compound & symmetry & case & theory & formation enthalpy [eV per atom] & observed \\
\hline
AgZn$_{2}$GaSe$_{4}$ & I-42m, #121 & - & r2SCAN meta-GGA & -0.69 & - \\
Ti$_{15}$MoS$_{32}$ & R-3m, #166 & NSP calculation & r²SCANh & -1.45 & - \\
lime (CaO) & - & - & vdW-DF-cx & -3.14 & formation enthalpy -635 kJ/mol, or -3.29 eV/atom (298 K, Kubaschewski thermochemical tables) \\
GeSb$_{2}$Se$_{6}$ & P-1, #2 & - & r²SCAN+rVV10 & -0.22 & - \\
Mg2Cu2Ga & Immm & - & r2SCAN meta-GGA & -0.18 & - \\
Ga$_{2}$SbAs & Cm, #8 & - & PET-OMAD-S (machine-learned potential) & -0.11 & - \\
C$_{14}$H$_{8}$N$_{2}$ & P2$_{1}$/c, #14 & - & r²SCAN+rVV10 & 0.04 & - \\
Cd4Be3S6Se & R3m & - & HSE06 hybrid DFT & -0.74 & - \\